Simulation summary

r2SCAN+rVV10 run on orthorhombic LiYbSb (space group Pnma) finished: atomic volume = 23.2 Å^3/atom
SevenNet-0 (machine-learned potential) run on orthorhombic RuPdO4 (space group Cmmm) finished: atomic volume = 11.1 Å^3/atom
r2SCAN+D3(BJ) run on WS3 (space group P4/ncc) finished: atomic volume = 24.0 Å^3/atom
r2SCAN0 run on orthorhombic BaHo2ZnO5 (space group Pnma) finished: atomic volume = 13.4 Å^3/atom [measured: volume = 13.87 Å³/atom (diffraction)]
DFT (r2SCAN) run on triclinic BaBi7Ti6O24 (space group P1) finished: atomic volume = 13.1 Å^3/atom
DFT-PBEsol run on rhombohedral La4Sn3 (space group R-3) finished: atomic volume = 31.8 Å^3/atom
r2SCAN+D3(BJ) run on tetragonal ZnLa2 (space group P4/mmm) finished: atomic volume = 29.1 Å^3/atom
r2SCAN+rVV10 run on tetragonal BaSeS2 (space group P-42_1m) finished: atomic volume = 25.4 Å^3/atom